Calculated properties

Compound & Space group & System & Theory & Remark & Result & measured \\
\hline
zinc-blende ZnS & - & (001)-plane biaxial strain: +1.2% & LDA & - & lowest ω$_{opt}$(Γ) (< 0 if imaginary) 288.6 1/cm & - \\
indium aluminum arsenide InAl$_{2}$As$_{3}$ & #119 & - & LDA & - & m$_{h}$* (harmonic average over directions) 0.150 m_0 & - \\
rubidium palladium chromium fluoride RbPdCrF$_{6}$ & #216 & - & HSE06 & - & calculated minimum direct band gap 4.12 eV; ρ 4.29 g/cm3 & - \\
MnP-type PtSi & - & - & PBEsol & - & ρ 12.44 g/cm3; mean NN distance 2.421 Å; a-axis length 5.585 Å; lattice parameter b 3.607 Å; lattice constant c 5.913 Å; mean distance between the platinum site and the 10 closest atoms 2.666 Å & density = 12.4 g/cm³ (orthorhombic, 298 K), a = 5.577, b = 3.587, c = 5.916 Å (diffraction, on the paper's own axes) \\
P-AuBr & - & - & r²SCAN+rVV10 & - & calculated monolayer E$_{g}$,dir − E$_{g}$ 0.00 eV; ionisation energy of a free-standing layer 5.54 eV; work function difference ΔΦ between the two faces of a free-standing layer 0.00 eV; calculated E$_{g}$(monolayer) − E$_{g}$(bulk) 0.50 eV; 2D magnetization M$_{2D}$ of a freestanding layer 0 μB per nm² & - \\
DyCuOSe & P4/nmm & - & r²SCANh & - & formation energy per atom -2.27 eV per atom & - \\
strontium nickel oxide SrNiO$_{2}$ & #63 & non-spin-polarized & r²SCAN+U & - & ρ 5.36 g/cm3 & - \\
magnesium manganese hafnium oxide Mg$_{4}$Mn$_{2}$HfO$_{8}$ & #139 & - & a study of an altermagnet's splitting in HSE06 (with r²SCAN+U's k-mesh correction) & from a coarse k-mesh & HSE06 mean altermagnetic band splitting 0.061 eV & - \\
CaBiO$_{2}$I & #107 & - & r²SCAN+rVV10 & - & ρ 6.44 g/cm3; decomposition energy (negative if stable) 11 meV/atom; energy of cohesion 4.42 eV per atom & - \\
SrB2 & P6/mmm & - & PBE & - & formation energy per atom 0.22 eV per atom & - \\
europium actinium beryllium silicide EuAcBe$_{2}$Si$_{2}$ & #194 & - & r2SCAN & - & ρ 5.97 g/cm3; decomposition energy (negative if stable) 3 meV/atom; energy of cohesion 4.25 eV per atom; DOS at E$_{F}$ 0.47 per eV per atom & - \\
iron ruthenium fluoride Fe$_{3}$Ru$_{2}$F$_{15}$ & #2 & - & r²SCAN+rVV10 & - & maximum local magnetic moment 3.98 Bohr magnetons; magnetization 0.35 T; absolute spin polarisation at the Fermi level 100 %; magnetic energy difference ΔE = E$_{other}$ − E$_{FM}$ (lowest-energy other order) -62 meV per magnetic atom & - \\
calcium lutetium oxide CaLu$_{2}$O$_{4}$ & #62 & - & DD-r²SCANH with spin-orbit coupling & - & E$_{g}$^dir − E$_{g}$ (DD-r2SCANH) 0.00 eV & - \\
CrAgCsF6 & Imma, #74 & - & r²SCAN+rVV10 & - & maximum local magnetic moment 2.09 Bohr magnetons; magnetization 0.16 T; absolute spin polarisation at the Fermi level 100 %; magnetic energy difference ΔE = E$_{other}$ − E$_{FM}$ (lowest-energy other order) 23 meV per magnetic atom & - \\
cadmium bromide CdBr$_{2}$ & #58 & - & r²SCAN+rVV10 & - & formation energy per atom -1.00 eV per atom & CdBr2 (C19, R-3m): formation enthalpy = -316.2 kJ/mol (298.15 K) \\
Si$_{6}$C$_{5}$Ge & #25 & - & r2SCAN & doubtful: the k-mesh, or the interpolation on it, may be too coarse & a-axis length 3.102 Å & - \\
stishovite (SiO2) & P42/mnm & (110) surface, 5.9 Å film & WC & - & calculated E$_{g}$^dir 4.114 eV & bulk SiO2 (P42/mnm): optical gap = 8.75 eV (single crystal, 290 K, optical absorption threshold) \\
Nb-Ta-Mo compound NbTaMo$_{2}$ & #225 & - & PBEsol & without LO-TO splitting & top zone-centre optical mode 249 1/cm & - \\
MnBr2 & I-42d & - & r²SCAN+U & - & net spin moment 0.00 μ_B/atom & - \\
YPd$_{2}$B$_{2}$C & #139 & - & r2SCAN & - & electrical resistivity at 300 K 61.2 uOhm cm & - \\
CeSiO4 & Cmcm & - & r²SCAN+rVV10 & - & formation energy per atom -3.32 eV per atom & CeSiO4 (I41/amd): formation enthalpy = -1972 kJ/mol (powder, 298 K, oxide melt solution calorimetry) \\
TaNbCN & #25 & - & MACE-MPA-0 (machine-learned potential) & - & atomic volume 11.4 Å3/atom & - \\
strontium copper oxide Sr$_{2}$Cu$_{3}$O$_{5}$ & #71 & - & r2SCAN & - & net spin moment 0.00 μ_B/atom & - \\
Mg-Pd-Cd-Bi compound Mg$_{2}$Pd$_{5}$CdBi$_{2}$ & #160 & - & r2SCAN & - & formation energy per atom -0.44 eV per atom & - \\